Formula & Space group & System & Functional & Remark & Result & expt. \\
\hline
In3NSb2 & P3m1 & - & PBEsol & - & softest optical mode frequency at q = 0 (negative if unstable) 25.49 1/cm & - \\
Ti4PbSiN2 & P-6m2 & - & PBEsol & - & formation energy per atom -1.18 eV atom⁻¹ & - \\
Te2Se & #186 & +1% strain applied along the [1-100] axis & HSE06+D3 & - & theoretical direct band gap 0.853 eV; total energy per atom referenced to zero strain 0.644 meV atom⁻¹; uniaxial normal stress (compression negative) 0.578 GPa & - \\
C26H26Br2N2S3 & #2 & - & rVV10 & - & cell parameter a 8.482 Å; lattice parameter b 12.88 Å; cell parameter along the c axis 13.09 Å; density 1.660 g/cc; mean nearest-neighbour distance 1.212 Å & a = 8.798, b = 13.21, c = 13.288 Å (298 K, X-ray diffraction, on the paper's own axes) \\
Zn(In0.25Al0.75)2Te4 & #82 & random alloy & HSE06 & - & bandgap to the lowest conduction state at the zone-edge wave vector (0.5, 0.5, 0) 2.54 eV & - \\
TlBi4F13 & #82 & - & r²SCAN & - & conduction-band effective mass parallel to the ab plane 5.3 m_e; me* along c 1.2 m_e & - \\
a-Ta0.67Bi0.21Al0.06W0.06O2.26 & - & - & r2SCAN+rVV10 & a learned potential made the glass; this method failed its lab check; its conductivities tend to be low & Allen-Feldman thermal conductivity at 300 K 0.607 W/m·K; heat diffusivity at 300 K 0.280 mm²/s & - \\
LaMgBiO & #129 & - & HSE06 & - & V/N 23.6 Å3/atom & - \\
Tl4Sb4TeS7 & P1 & - & vdW-DF-cx & - & net magnetic moment μ 0.00 μ_B/atom & - \\
Lu2O3(110) [Ia-3]/Ga7Te10(01-12) [R32] & - & - & r2SCAN+rVV10 & - & interfacial work of separation 0.940 J/m²; shortest nearest-neighbour distance across the interface 1.87 Å; interface dipole potential step ΔV -1.84 eV & - \\
BeZnSn2As4 & I-42m & - & HLE17 & - & effective mass of electrons 0.05 m_e & - \\
NiRuAl3 & #65 & - & vdW-DF & - & density of states within about 0.4 eV of the Fermi energy 0.451 states/eV per atom & - \\